DFT results

With HSE06, we obtain for CoFBr in P21/m a calculated electronic band gap of 3.5 eV.
Calculations on ordered Ga0.75Al0.25P0.25As0.75 in Amm2 ((001) plane strained biaxially by -0.75%) with PET-OMAD-S+D3(BJ) (machine-learned potential) yield a lowest Γ-point phonon frequency excluding acoustic modes (imaginary reported as negative) of 49.93 cm-1.
Calculations on Ca2MgS3 in P-3m1 with r2SCAN yield a ⟨ħω_LO⟩ of 45 meV.
Calculations on K4AgZn3F12 in Im-3m with r2SCAN shifted to the HSE06 gap yield a coefficient of direct absorption for 589 nm light of 6.3 per μm and a limiting efficiency of a 0.5-micrometre-thick solar cell based on the direct absorption spectrum of 20.6 %.
With MACE-MPA-0 (machine-learned potential), we obtain for TaTi2O6 in P-31m (ordered P-31m structure with 33% unlike-atom pairs) a C44 of 45.91 GPa, a Γ-point frequency of the computational cell's topmost phonon branch of 647.5 cm-1, an energy measured from that of the P-31m ordering with an unlike-pair fraction of 67% of 53.94 meV/atom, a Poisson's ratio from the Hill-averaged bulk and shear moduli of 0.303, a longitudinal sound velocity v_l (polycrystalline) of 5.781 km/s and a v_t (polycrystal) of 3.072 km/s.
With r2SCAN+rVV10, we obtain for PtCoO2(01-12) [R-3m] grown on Nb(110) [Im-3m] a separation work of 4.09 J/m2, a shortest nearest-neighbor distance across the interface of 1.99 Å and a work function of PtCoO2 minus that of Nb of 0.354 eV.
Calculations on Sc2ZrB6 in P6/mmm with r2SCAN yield a Zr quadrupolar coupling magnitude of 15.5 MHz, a highest Zr NQR frequency of 4.64 MHz, a boron electric field gradient (V_zz) of 0.40 ×10²¹ V/m², a (V_xx − V_yy)/V_zz at the B site of 0.26, a B quadrupolar coupling magnitude of 0.390 MHz and a highest B NQR frequency of 0.197 MHz.
With r2SCAN, we obtain for Na5Bi(P2O7)2 in P-1 a m_e* of 2.00 mₑ.
Calculations on In6Ga8Sn in R-3 with r2SCAN yield a DOS at E_F with SOC of 0.40 per eV per atom.
Calculations on Pd4GaBi in Pmna with r2SCAN yield a mean atoms-in-molecules (AIM) basin volume for Pd of 17.4 Å3, a mean atoms-in-molecules (AIM) basin volume for Ga of 12.6 Å3 and a mean atoms-in-molecules (AIM) basin volume for Bi of 21.4 Å3.
Calculations on Heusler Ni2TiGa in Fm-3m with PBE yield an E_form of -0.5 eV atom⁻¹. When it is measured, the formation enthalpy is -170 kJ/mol (by high-temperature direct reaction calorimetry).
With r2SCAN, we obtain for Nb3MoRu2 in Cmmm a g(E_F) of 0.61 per eV per atom.